Simulation summary

At the r²SCAN level, ordered Sn₀.₇₅Ge₀.₂₅Te (P2/c, monoclinic) (-3% axial strain in the [001] direction) shows a volume per atom of 30.9 Å³ per atom.
According to r²SCAN, Sr₂LaGaO₅ (Fmmm, orthorhombic) has a volume per atom of 14.7 Å³ per atom.
At the PET-OMat-S (machine-learned potential) level, Hf₂ZrPd₄Ge₂Si₂ (Immm, orthorhombic) shows a volume per atom of 16.6 Å³ per atom.
According to r²SCAN, Rb4V6O12(TeO6)(TeO3)2 (R-3c) has a volume per atom of 16.5 Å³ per atom. In the lab, it shows a volume of 16.25 Å³/atom (296 K, diffraction).
According to r²SCAN, SrMnPtO₆ (P312, trigonal) has a volume per atom of 13.3 Å³ per atom.
According to GGA-PBEsol, Ga₄PAs₂Sb (R3m, rhombohedral) has a volume per atom of 23.4 Å³ per atom.
According to r2SCAN+rVV10, C₁₃H₁₆Cl₂N₄O₄S (P-1, triclinic) has a volume per atom of 10.0 Å³ per atom.
At the HSE level, MnNi₃S₄ (P-43m, cubic) shows a volume per atom of 16.6 Å³ per atom.
According to r²SCAN, Sc₆CoRh₅ (Cmmm, orthorhombic) has a volume per atom of 16.4 Å³ per atom.
According to r²SCAN, AlB2 (R-3m) has a volume per atom of 9.0 Å³ per atom.
According to HSE, MgLa₂SnO₆ (R-3, rhombohedral) has a volume per atom of 12.8 Å³ per atom.
According to r²SCAN, Ag2CaPbBr6 (R3) has a volume per atom of 30.9 Å³ per atom.
According to GGA-PBEsol, KLaZr2O6 (C2/m) has a volume per atom of 18.7 Å³ per atom.
At the r²SCAN level, KZn2(BO3)Br2 (R32) shows a volume per atom of 22.4 Å³ per atom.
At the PET-OMAD-S (machine-learned potential) level, AlGaAsSb (R3m, rhombohedral) shows a volume per atom of 25.9 Å³ per atom.
According to r2SCAN+U, MnCl₂F (C2/m, monoclinic) has a volume per atom of 20.5 Å³ per atom.
According to r²SCAN, Cu2InAlSe2S2 (C2) has a volume per atom of 21.3 Å³ per atom.
At the AM05 level, Zr₂PtSi₂ (Immm, orthorhombic) shows a volume per atom of 16.6 Å³ per atom.
At the r2SCAN+rVV10 level, Tl₂Se (R-3m, rhombohedral) shows a volume per atom of 32.0 Å³ per atom.
According to LDA, Rb₂Na₂MgZn₃As₄ (Fmm2, orthorhombic) (at a pressure of 1.5 GPa) has a volume per atom of 22.4 Å³ per atom.
According to r²SCAN, ordered Ga₀.₇₅Al₀.₂₅N (R3m, rhombohedral) (+1.6% axial strain in the [11-20] direction) has a volume per atom of 11.2 Å³ per atom.
According to r²SCAN, CsPbO6I (P312) (at 20 GPa) has a volume per atom of 14.2 Å³ per atom.
According to r2SCAN+D3(BJ), Sr₂ZnO₃ (Immm, orthorhombic) has a volume per atom of 14.4 Å³ per atom.
According to HSE12s, Mg4SnC2Sb (P-6m2) has a volume per atom of 18.0 Å³ per atom.
At the r²SCAN level, BaSr₂Ag₃ (P4/mmm, tetragonal) shows a volume per atom of 31.0 Å³ per atom.
At the r²SCAN level, Ag₃AlGe₂ (Pmma, orthorhombic) shows a volume per atom of 18.8 Å³ per atom.
According to MACE-MPA-0 (machine-learned potential), hexagonal WC has a volume per atom of 10.2 Å³ per atom. Experimentally, it has a volume of 10.32 Å³/atom (diffraction).
At the r²SCAN level, Au₆ZnSb (C2/m, monoclinic) shows a volume per atom of 18.5 Å³ per atom.
According to GGA-PBEsol, Rh5Ge (C2/m) (-3% biaxial strain in the (001) plane) has a volume per atom of 13.2 Å³ per atom.
According to r2SCAN+SOC, Fr₂CaZnI₆ (P-3m1, trigonal) has a volume per atom of 44.1 Å³ per atom.
According to PET-OMat-S (machine-learned potential), Al₂Te₃ (I4₁md, tetragonal) has a volume per atom of 36.9 Å³ per atom.
According to GGA-PBEsol, Pd₇Te (Fm-3m, cubic) has a volume per atom of 15.3 Å³ per atom.